CsRb2AlBi2 (space group Ibam); r2SCAN+rVV10; shortest Al–Bi distance 2.84 Å; shortest Rb–Bi distance 3.62 Å; minimum Cs–Cs interatomic distance 3.73 Å
Sb2Se2S (space group R3m); r2SCAN+rVV10; incompressibility 36 GPa
intermetallic SrY2Zn3 (space group P4/mmm); DFT (r2SCAN); reflectance at a wavelength of 450 nm 50 %; reflectance at a wavelength of 550 nm 49 %; reflectance at a wavelength of 633 nm 52 %; reflectance at a wavelength of 650 nm 53 %
intermetallic GdNi (space group Cmcm); vdW-DF2; formation energy from the elements -0.55 eV per atom [measured: formation enthalpy = -60 kJ/mol (by direct synthesis calorimetry)]
strontium molybdenum nitride Sr3Mo2N6 (space group Imm2), 600 K; DFT (r2SCAN); heat-carrier mean free path (median) 13 nm; thermal-conductivity-weighted median phonon group velocity 3.3 km s⁻¹; median relaxation time of heat-carrying phonons 3.7 ps
Ag2HgPbS2Te2 (space group Fmm2); DFT (PBEsol) (remark: without LO-TO splitting); maximum zone-center phonon frequency (no LO-TO splitting) 253 1/cm
Mg2HgCdSe4 (space group I-42m); r2SCAN and r2SCAN+rVV10; static ε_r 10.1
AlB2-type MnB2; hybrid DFT (HSE06); electronic density of states near the Fermi level (within about 0.4 eV) 0.087 states/eV per atom; maximum local spin moment 3.615 μ_B [measured: ordered moment = 2.6 μB (powder, for Mn, neutron diffraction)]
cesium samarium actinium selenide Cs3Sm2AcSe6 (space group C2/m); r2SCAN+rVV10; electron density-of-states effective mass 1.1 mₑ; effective density of states in the conduction band at room temperature 3.1e+19 cm^-3; energy of the next conduction band above the lowest one 0.36 eV; effective mass (holes) 0.95 mₑ; m_h* (DOS) 1.7 mₑ; valence band effective density of states N_v at room temperature 5.8e+19 cm^-3
AuCu3-type PrSn3; DFT (r2SCAN); Pr 5d orbital occupancy per atom 2.4; centre of gravity of the occupied Pr 5d states with respect to the Fermi energy -2.93 eV; Sn 5s orbital occupancy per atom 1.5; centre of gravity of the occupied Sn 5s states with respect to the Fermi energy -7.13 eV; Sn 5p orbital occupancy per atom 2.4; centre of gravity of the occupied Sn 5p states with respect to the Fermi energy -2.98 eV
yttrium zirconium nitride Y5ZrN6 (space group C2/m); DFT (r2SCAN); mass per unit volume 6.09 g/cm3; formation energy ΔE_cp relative to the most competing phases -10 meV atom⁻¹; cohesive energy E_c 6.56 eV per atom; total density of states (TDOS) at E_F 0.13 per eV per atom
ordered W1.5Mo0.5Rh (space group Fmm2); DFT (PBEsol); electronic density of states near the Fermi level (within about 0.2 eV) 0.967 states/eV per atom; VRH shear modulus G 93.85 GPa; VRH Young's modulus 254.8 GPa; Drude plasma energy ħω_p averaged over directions 4.246 eV; direction-averaged ρλ 9.210 10⁻¹⁶ Ω m²; Poisson's ratio (Voigt–Reuss–Hill average) 0.357
delafossite AgAlO2 (space group R-3m); DFT (PBEsol) (remark: without LO-TO splitting); maximum zone-center phonon frequency (no LO-TO splitting) 693 1/cm [measured: highest zone-centre phonon = 711 cm⁻¹ (3-layer polytype, powder, Raman)]
francium chloride FrCl (space group Fm-3m); r2SCAN+rVV10; energy above the convex hull 48 meV atom⁻¹; mass per unit volume 4.86 g/cm3; ΔH_f (incl. SOC) -2.220 eV per atom
TmVO4 (space group I41/a); DFT (r2SCAN); Tm 5d orbital occupancy per atom 1.1; centre of gravity of the occupied Tm 5d states with respect to the top of the valence band -3.16 eV; V 3d orbital occupancy per atom 2.9; centre of gravity of the occupied V 3d states with respect to the top of the valence band -3.40 eV; O 2p orbital occupancy per atom 4.8; centre of gravity of the occupied O 2p states with respect to the top of the valence band -2.33 eV
intermetallic CrZn6 (space group Fm-3m); DFT (r2SCAN); plasma frequency ω_p 4.20 eV; r.m.s. Fermi speed 5.61 ×10⁵ m/s; ρ_0 × λ 16.9 ×10⁻¹⁶ Ω m²
Ba4PHS2 (space group Imma); r2SCAN+rVV10; splitting of the top two valence bands 0.22 eV
nickel germanide NiGe2 (space group C2/m); DFT (r2SCAN); density of states at the Fermi level 0.30 per eV per atom
thallium iridium fluoride Tl3IrF6 (space group Immm); DFT (r2SCAN); atomic volume 19.7 Å³/atom
AlGaN (63.3% Al) (space group P63mc), random alloy; DFT (r2SCAN); ΔE_mix 4.1 meV atom⁻¹; solid-solution interaction parameter W 0.035 eV per shared site; mass per unit volume 4.37 g/cm3; excess volume over the linear Vegard interpolation between end members 0.1 %
tungstenite (WS2) (space group P63/mmc), -4.5% [1-100] uniaxial strain, lateral dimensions fixed; r2SCAN+rVV10; E_strained − E_unstrained 32.71 meV atom⁻¹; uniaxial normal stress (compression negative) -13.33 GPa
iron cobalt platinum nitride FeCo2PtN (space group P4/mmm), pressurized to 6 GPa; DFT (r2SCAN); electronic density of states near the Fermi level (within about 0.2 eV) 0.521 states/eV per atom; spin polarization near the Fermi level -67.40 %; maximum local spin moment 2.910 μ_B
barium tin molybdenum oxide Ba3Sn2MoO9 (space group C2/m); r2SCAN+U; mean Ba on-site force constant 111 N/m; mean Sn on-site force constant 408 N/m; mean Mo on-site force constant 400 N/m; mean O on-site force constant 167 N/m
Ba6Rh2Se (space group Pnnm); DFT (r2SCAN); ⟨q_Bader⟩(Ba) 0.88 e; ⟨q_Bader⟩(Rh) -1.91 e; ⟨q_Bader⟩(Se) -1.48 e
SrCaAl2Si2N6 (space group P1); DFT (r2SCAN); mean Sr on-site force constant 139 N/m; mean Ca on-site force constant 108 N/m; mean Al on-site force constant 363 N/m; mean Si on-site force constant 542 N/m; mean N on-site force constant 335 N/m
Ge7Si25 (space group P1), nitrogen on the germanium site, crystallographic site 1a located at 0.87, 0.37, 0.75; r2SCAN with HSE06 band edges (remark: further charges may be stable); ZPL (e⁻ capture at q = 0) 0.59 eV; lattice reorganization energy λ (e⁻ capture, initial q = 0) 0.50 eV; mean phonon energy of the q → q − 1 electron-capture transition with q = 0 12 meV; lower-bound estimate of the Huang–Rhys parameter S for electron trapping in charge state 0 40.8; classical ΔE_b for nonradiative electron capture at charge 0 0.00 eV
intermetallic Zr3Cd (space group Pm-3m); DFT (r2SCAN); atomic volume 22.1 Å³/atom
Ti4InSiN2 (space group P-6m2); DFT (r2SCAN); L* (CIELAB colour) 78; CIELAB a* -2; CIELAB b* 5; chroma in the CIE L*a*b* colour space 5
intermetallic La2YMgCo (space group P4/mmm); DFT (r2SCAN); Co 3d orbital occupancy per atom 7.9; centre of gravity of the occupied Co 3d states with respect to the Fermi energy -2.12 eV
rhenium chromium oxide ReCr2O6 (space group P42/mnm), (100) face, d_slab = 9.0 Å; hybrid DFT (HSE06) (remark: doubtful: the cells may be in different spin or electronic states, so their differences needn't come from the stated change); surface ionization potential (IP) 6.72 eV
C13H14N3O4P (space group C2); r2SCAN+rVV10; energy above the convex hull 148 meV atom⁻¹; cohesive energy E_c 5.05 eV per atom; mass per unit volume 1.61 g/cm3
scandium hafnium tin carbide ScHf3Sn2C2 (space group P3m1); DFT (r2SCAN); unscreened free-carrier plasma energy ħω_p 4.51 eV; minimum Drude plasma frequency over polarization directions 2.82 eV; lowest plasmon energy 17.01 eV; solar energy absorption of an opaque layer 46 %; T_vis of a 10 nm film 27 %; energy width ΔE of the hyperbolic window 0.00 eV